Simulation summary

With PET-OMAD-S (machine-learned potential), we obtain for Al (under 6 GPa pressure) a mean linear thermal expansion coefficient at 300 K of 14.48 10⁻⁶/K, a mean Grüneisen parameter at 300 K of 1.980, a heat capacity at constant pressure at 300 K of 22.74 J/(mol K) and an entropy at 298.15 K of 23.64 J/(mol K). When Al (Fm-3m) at ambient pressure is measured, the Grüneisen parameter is 2.13 (at normal volume (V/V0 = 1)), the heat capacity is 24.3 J/(mol K) (300 K) and the standard entropy is 6.769 cal/(mol K) (298.1 K, low-temperature calorimetry). When Al (face-centered cubic, Fm-3m) at ambient pressure is measured, the linear thermal expansion coefficient is 23.9 10⁻⁶/K.
Calculations on B2 ZrRu (space group Pm-3m, #221) with PET-OMAD-S (machine-learned potential) yield a mean linear thermal expansion coefficient at 300 K of 6.842 10⁻⁶/K, a mean Grüneisen parameter at 300 K of 1.629, a heat capacity at constant pressure at 300 K of 47.48 J/(mol K) and an entropy at 298.15 K of 62.78 J/(mol K).
With PBEsol, we obtain for pretulite (ScPO4) a mean linear thermal expansion coefficient at 300 K of 5.386 10⁻⁶/K, a thermal expansion coefficient across the c axis at 300 K of 5.412 10⁻⁶/K, a thermal expansion coefficient along the c axis at 300 K of 5.335 10⁻⁶/K, a mean Grüneisen parameter at 300 K of 1.000, a heat capacity at constant pressure at 300 K of 98.58 J/(mol K) and an entropy at 298.15 K of 83.76 J/(mol K). In the lab, ScPO4 (I41/amd) shows a linear thermal expansion coefficient of 5.5 10⁻⁶/K (zircon, 293 to 1473 K, average over axes, high-temperature XRD), a linear thermal expansion coefficient of 8.4 10⁻⁶/K (zircon, along c, 293 to 1473 K, high-temperature XRD) and a heat capacity of 93.05 J/(mol K) (298 K).
With PBEsol, we obtain for rock-salt LiCl (space group Fm-3m, #225) a mean linear thermal expansion coefficient at 300 K of 40.94 10⁻⁶/K, a mean Grüneisen parameter at 300 K of 1.855, a heat capacity at constant pressure at 300 K of 48.98 J/(mol K) and an entropy at 298.15 K of 57.30 J/(mol K). Experiment gives it a linear thermal expansion coefficient of 44.1 10⁻⁶/K (298 K), a Grüneisen parameter of 1.639 (rock salt, 300 K), a heat capacity of 12 cal/(mol K) (298 K) and a standard entropy of 59.33 J/(mol K) (298.15 K).
Calculations on rock-salt HfC (space group Fm-3m, #225) (under 4 GPa pressure) with PET-OMAD-S (machine-learned potential) yield a mean linear thermal expansion coefficient at 300 K of 6.038 10⁻⁶/K, a mean Grüneisen parameter at 300 K of 1.711, a heat capacity at constant pressure at 300 K of 38.32 J/(mol K) and an entropy at 298.15 K of 40.90 J/(mol K). In the lab, HfC (B1, Fm-3m) at ambient pressure shows a heat capacity of 37.4 J/(mol K). In the lab, HfC (Fm-3m) at ambient pressure shows a linear thermal expansion coefficient of 6.6 10⁻⁶/K (mean). In the lab, HfC (cubic, Fm-3m) at ambient pressure shows a standard entropy of 39.5 J/(mol K) (298 K).
Calculations on TaMo (space group Pm-3m) with PBEsol yield a mean linear thermal expansion coefficient at 300 K of 5.593 10⁻⁶/K, a mean Grüneisen parameter at 300 K of 1.714, a heat capacity at constant pressure at 300 K of 48.26 J/(mol K) and an entropy at 298.15 K of 64.24 J/(mol K).
Calculations on CsCl-type RhAl with PBEsol yield a mean linear thermal expansion coefficient at 300 K of 8.638 10⁻⁶/K, a mean Grüneisen parameter at 300 K of 1.950, a heat capacity at constant pressure at 300 K of 45.44 J/(mol K) and an entropy at 298.15 K of 49.84 J/(mol K).
With PBEsol, we obtain for TaAs (space group Fdd2, #43) a mean linear thermal expansion coefficient at 300 K of 5.936 10⁻⁶/K, a mean Grüneisen parameter at 300 K of 1.500, a heat capacity at constant pressure at 300 K of 46.70 J/(mol K) and an entropy at 298.15 K of 60.64 J/(mol K).
With PET-OMAD-S (machine-learned potential), we obtain for Zr2NbB6 (space group R-3m) a mean linear thermal expansion coefficient at 300 K of 7.231 10⁻⁶/K, a mean Grüneisen parameter at 300 K of 1.716, a heat capacity at constant pressure at 300 K of 149.58 J/(mol K) and an entropy at 298.15 K of 114.57 J/(mol K).
With PET-OMAD-S (machine-learned potential), we obtain for beta-cristobalite SiO2 (space group I-42d, #122) (remark: doubtful: the k-mesh, or the interpolation on it, may be too coarse) a mean linear thermal expansion coefficient at 300 K of 13.31 10⁻⁶/K, a thermal expansion coefficient across the c axis at 300 K of 18.57 10⁻⁶/K, a thermal expansion coefficient along the c axis at 300 K of 2.799 10⁻⁶/K, a mean Grüneisen parameter at 300 K of 0.503, a heat capacity at constant pressure at 300 K of 45.90 J/(mol K) and an entropy at 298.15 K of 43.38 J/(mol K). As measured, SiO2 (P3121) has a linear thermal expansion coefficient of 12.2 10⁻⁶/K (in the basal plane, 293 K). As measured, SiO2 (amorphous) has a linear thermal expansion coefficient of 0.55 10⁻⁶/K (bulk). As measured, SiO2 (low quartz, P3121) has a linear thermal expansion coefficient of 14 10⁻⁶/K (along c, 273 to 833 K). As measured, SiO2 (quartz, P3121) has a heat capacity of 43.8 J/(mol K) (273 K) and a standard entropy of 41.4 J/(mol K) (298 K, calorimetry). As measured, SiO2 (α-quartz, P3121) has a Grüneisen parameter of 0.69 (single crystal, 298 K).
With PBEsol, we obtain for ScTiN2 (space group P4/mmm, #123) a mean linear thermal expansion coefficient at 300 K of 7.458 10⁻⁶/K, a mean Grüneisen parameter at 300 K of 1.863, a heat capacity at constant pressure at 300 K of 75.24 J/(mol K) and an entropy at 298.15 K of 58.32 J/(mol K).
With PET-OMAD-S (machine-learned potential), we obtain for rock-salt NaF a mean linear thermal expansion coefficient at 300 K of 34.95 10⁻⁶/K, a mean Grüneisen parameter at 300 K of 1.619, a heat capacity at constant pressure at 300 K of 47.70 J/(mol K) and an entropy at 298.15 K of 52.38 J/(mol K). In the lab, it shows a linear thermal expansion coefficient of 33 10⁻⁶/K (single crystal), a Grüneisen parameter of 1.505 (rock salt, 298 K, from expansion, bulk modulus, heat capacity), a heat capacity of 45.79 J/(mol K) (298 K) and a standard entropy of 51.2 J/(mol K) (cubic, 298 K).
Calculations on Y3Cu2Au (space group P-3m1) with PBEsol yield a mean linear thermal expansion coefficient at 300 K of 12.31 10⁻⁶/K, a mean Grüneisen parameter at 300 K of 1.572, a heat capacity at constant pressure at 300 K of 151.56 J/(mol K) and an entropy at 298.15 K of 275.76 J/(mol K).
With PBEsol, we obtain for ZnSe a mean linear thermal expansion coefficient at 300 K of 7.376 10⁻⁶/K, a mean Grüneisen parameter at 300 K of 0.828, a heat capacity at constant pressure at 300 K of 47.54 J/(mol K) and an entropy at 298.15 K of 72.28 J/(mol K). Measurements on ZnSe (F-43m) find a linear thermal expansion coefficient of 7.4 10⁻⁶/K (zinc blende), a Grüneisen parameter of 0 (zincblende, low-temperature limit, from thermal expansion), a heat capacity of 49 J/(mol K) (sphalerite) and a standard entropy of 16.8 cal/(mol K) (298 K).
Calculations on rock-salt CaS (space group Fm-3m) with LDA yield a mean linear thermal expansion coefficient at 300 K of 12.40 10⁻⁶/K, a mean Grüneisen parameter at 300 K of 1.435, a heat capacity at constant pressure at 300 K of 46.40 J/(mol K) and an entropy at 298.15 K of 53.82 J/(mol K). In the lab, CaS (Fm-3m) shows a linear thermal expansion coefficient of 14.7 10⁻⁶/K (273 to 1123 K), a heat capacity of 47.4 J/(mol K) (single crystal, 298 K) and a standard entropy of 56.5 J/(mol K) (B1, 298 K).
With PBEsol, we obtain for MgCd3Te4 (space group Cm, #8) a mean linear thermal expansion coefficient at 300 K of 3.423 10⁻⁶/K, a mean Grüneisen parameter at 300 K of 0.349, a heat capacity at constant pressure at 300 K of 193.28 J/(mol K) and an entropy at 298.15 K of 366.08 J/(mol K).